Computed values

Crystal, Space group, Case, Method, Result, experiment
Al4Cu3YO12, #204, -, DFT-r2SCAN, formation enthalpy -2.4 eV atom⁻¹, -
V2TiNa2Se6, #2, -, DFT-r2SCAN, Bader volume averaged over Na sites 9.6 Å^3; Bader volume averaged over Ti sites 9.7 Å^3; Bader volume averaged over V sites 10.6 Å^3; Bader volume averaged over Se sites 32.2 Å^3, -
VSbS3, #62, -, r2SCAN+rVV10, formation enthalpy -0.8 eV atom⁻¹, -
WLiRbO4, #82, -, DFT (LDA), electron band mass 0.64 m_0, -
SnHgAg2F8, #10, -, r2SCAN shifted to the HSE06 gap, "RI at 589 nm (vibration direction 43° from a) 1.58; refractive index nb at 589 nm 1.63; refractive index (589 nm, 46° from c) 1.71", -
Cr2TeSe2, Immm, -, DFT-r2SCAN, CIELAB lightness L* 67; a* 2; b* value -6; C* (CIELAB color) 7, -
Ba3In2O6, I4/mmm, -, DFT-HSE06, calculated Eg^dir 2.84 eV; calculated band gap including spin-orbit coupling 2.10 eV, "band gap = 2.8 eV (tetragonal, powder)"
NbTe, P63/mmc, -, DFT-HSE06, calculated electronic band gap 0.0 eV, -
Ni2Y2Ge, #15, -, DFT-r2SCAN, "ε″ (interband, 3 eV) 11; ε″ (interband, 5 eV) 7.5", -
SnHfS2, #166, -, HISS, min. optical phonon freq. at Γ (imag. as negative) 34.96 cm^-1, -
Ga4O5, #12, -, "PET-MAD, harmonic, on a structure that the potential relaxed and DFT didn't", "lowest Γ-point optical phonon frequency from a machine-learned potential (negative if imaginary) 84 cm^-1; maximum phonon frequency at Γ from a machine-learned interatomic potential (no NAC) 781 cm^-1; MLIP-predicted frequency of the softest cell-doubling mode (negative for an unstable mode) 54 cm^-1; frequency of the most unstable phonon mode with a machine-learned interatomic potential (negative, or 0 if all modes are stable) 0 cm^-1; MLIP maximum phonon frequency 782 cm^-1; average phonon frequency from a machine-learning interatomic potential 364 cm^-1", -
ordered Mg0.2Cd0.8Se, #82, vanadium atom occupying a Mg lattice site, r2SCAN+rVV10 with HSE06 band edges, number of unpaired spins in charge state +2 1; number of unpaired spins in charge state +1 2; number of unpaired spins in charge state 0 3, -